1. KPd5As3 (space group Cmcm): DFT-r2SCAN volume 18.7 Å³ per atom
2. W$_2$O$_3$(BO$_3$)$_2$ (space group Pba2, No. 32): DFT-r2SCAN volume 15.2 Å³ per atom
3. LaAlGe (space group I4$_1$md, No. 109): DFT-r2SCAN volume 23.6 Å³ per atom [observed: volume = 23.23 Å³/atom (diffraction)]
4. cubic Rb$_3$Sb (space group Fm-3m, No. 225): PBEsol+D3(BJ) volume 38.2 Å³ per atom
5. ordered Ge$_{0.25}$Si$_{0.75}$ (space group P3m1, No. 156): revTPSS volume 20.8 Å³ per atom
6. CuAlBr$_2$Cl$_2$ (space group C2, No. 5): r²SCAN+D4 volume 26.3 Å³ per atom
7. CoMnN2 (space group R3m): DFT-r2SCAN volume 10.2 Å³ per atom
8. Hg$_{2}$AgAsBr$_{2}$ (space group I$\bar{4}$2d): r²SCAN+rVV10 volume 29.8 Å³ per atom
9. cubic BaF$_2$ (space group Fm-3m, No. 225): rSCAN volume 19.9 Å³ per atom [observed: volume = 19.86 Å³/atom (diffraction)]
10. LiInO$_2$ (space group I4$_1$/amd, No. 141): DFT-r2SCAN volume 10.9 Å³ per atom
11. perovskite KMgF3 (space group Pm-3m), at 9 GPa: PBEsol+D3(BJ) volume 11.3 Å³ per atom [observed: KMgF3 (Pm-3m) at ambient pressure: volume = 12.67 Å³/atom (diffraction)]
12. Ge$_2$Sb$_2$Te$_5$ (space group Cm, No. 8): PET-OMat-S (machine-learned potential) volume 32.3 Å³ per atom
13. body-centered cubic Li: DFT-r2SCAN volume 21.0 Å³ per atom [observed: volume = 21.61 Å³/atom (293 K, diffraction)]
14. β-Li3N (space group P63/mmc), -1.5% uniaxial strain along [1-100]: PET-MAD-S 1.6+D3(BJ) (machine-learned potential) volume 8.0 Å³ per atom [observed: unstrained Li3N (P6/mmm): volume = 11.36 Å³/atom (diffraction)]
15. Mg3Pd4Ga (space group Im-3m): DFT-PBEsol volume 15.1 Å³ per atom
16. Sc3SnB4 (space group Pmmm): DFT-PBE volume 12.8 Å³ per atom
17. Na$_3$Sc(BO$_3$)$_2$ (space group P2$_1$/c, No. 14): DFT-r2SCAN volume 11.0 Å³ per atom [observed: volume = 11.13 Å³/atom (153 K, diffraction)]
18. Sc3V2F15 (space group Pmm2): r²SCAN+U volume 16.2 Å³ per atom
19. BaS$_3$ (space group P-42$_1$m, No. 113): SCAN volume 25.2 Å³ per atom [observed: BaS3 (P21212): volume = 24.16 Å³/atom (diffraction)]
20. KLaCu$_2$Sb$_2$ (space group C2/m, No. 12): DFT (LDA) volume 24.4 Å³ per atom
21. GaBP2 (space group P3m1), at 6 GPa: PET-MAD-S 1.6 (machine-learned potential) volume 15.0 Å³ per atom
22. TbPdSb$_2$ (space group P4/nmm, No. 129): DFT-r2SCAN volume 23.5 Å³ per atom
23. BeZnSe$_2$ (space group P3m1, No. 156): rSCAN volume 19.9 Å³ per atom
24. rocksalt NiH: r²SCAN+rVV10 volume 6.2 Å³ per atom